r²SCAN+U+rVV10 predicts that CrF6H8N2 (P-3m1) has an absolute difference between majority- and minority-spin VBM energies of 1.59 eV and an energy of the other spin channel's band edge above the conduction band minimum of 1.50 eV. r²SCAN+rVV10 predicts that the (101) chalcopyrite copper indium diselenide surface has a surface energy per unit area of 0.58 J/m2. Measurements on unstrained RuAl (Pm-3m) find a band gap of 0 eV (metallic, no gap). hybrid DFT (HSE06) predicts that B2 ruthenium aluminide (under uniaxial strain of -4.5% in the [111] direction, other dimensions fixed) has a computed bandgap of 0.00 eV. r²SCAN+rVV10 with HSE06 band edges predicts that Pmn21 Cu2CdSiS4(110) on P42/mnm SnO2(100) has a hole barrier from Cu2CdSiS4 into SnO2 of 2.63 eV and an electron barrier from SnO2 into Cu2CdSiS4 of 2.13 eV. r²SCAN+rVV10 predicts that AgCd2Cl9K3 (P-3m1) has an average volume per atom of 26.9 Å3/atom. r²SCAN+rVV10 gives PdSbTe3 (C2/m) an average volume per atom of 28.0 Å3/atom. Boltzmann equation in r²SCAN+rVV10, with Cu's mass set to 9 gives Cu2SiTe3 (Cc) (temperature: 300, mass of: Cu, mass: 9.0) a directionally averaged κL at 300 K from the r2SCAN phonon BTE with one element's mass altered of 16.86 W/m·K, a phonon thermal conductivity κph in the highest-κ direction at 300 K, from the Boltzmann equation with r2SCAN and a modified mass for one element of 17.90 W/m·K, a lattice thermal conductivity along the least conductive direction at 300 K (BTE, r2SCAN, one element's atomic mass modified) of 16.21 W/m·K, a r2SCAN-BTE phonon thermal conductivity anisotropy factor (highest/lowest direction) at 300 K after changing the atomic mass of one element of 1.10, a direction-averaged κL at 300 K without isotope scattering (r2SCAN phonon BTE, modified atomic mass for one element) of 18.00 W/m·K and a mean relative phonon linewidth at 300 K (BTE, r2SCAN, one element's mass changed) of 1.30 %. r²SCAN+rVV10 predicts that IO2Pa (Cmcm) has an energy above hull (E_hull) of 0.0 meV/atom, an atomization energy per atom of 6.61 eV per atom, a mass density of 6.87 g/cc and a formation energy with SOC of -3.133 eV per atom.